Simulation summary

At the DFT (PBE) level, SrBeS<sub>2</sub> [I-42d, #122] shows a volume of 20.4 Å³/atom.
At the DFT (PBE) level, Ta<sub>2</sub>NbC<sub>3</sub> [I4/mmm, #139] shows a volume of 11.2 Å³/atom.
According to PET-MAD-S 1.6 (machine-learned potential), B2 RuTi [Pm-3m] has a volume of 14.5 Å³/atom. As measured, it has a volume of 14.42 Å³/atom (diffraction).
At the DFT (r2SCAN) level, tin ditelluride [P3m1, #156] shows a volume of 33.1 Å³/atom.
According to DFT (r2SCAN), NaAgPb<sub>2</sub>F<sub>11</sub> [P-1, #2] has a volume of 15.5 Å³/atom.
According to DFT (r2SCAN), LaMnNi<sub>3</sub>Cu [P6<sub>3</sub>/mmc, #194] has a volume of 15.0 Å³/atom.
According to PET-MAD-S 1.6+D3(BJ) (machine-learned potential), Li2Zn2AsP [P-4m2] (2 + 2 superlattice) has a volume of 15.9 Å³/atom.
According to r²SCAN+U, MnTcI<sub>2</sub>Br<sub>4</sub> [C2, #5] has a volume of 33.9 Å³/atom.
According to DFT (r2SCAN), rock-salt scandium monophosphide [Fm-3m, #225] (at 4 GPa) has a volume of 18.1 Å³/atom. In experiments on ScP (Fm-3m) at ambient pressure, the volume is 18.74 Å³/atom (diffraction).
At the DFT (r2SCAN) level, Ba3W2O6N2 [R-3m] shows a volume of 17.2 Å³/atom.
At the DFT (r2SCAN) level, ZnP4 [P41212] shows a volume of 18.3 Å³/atom.
At the DFT (PBE) level, Pb2TeS [P4/mmm] shows a volume of 31.9 Å³/atom.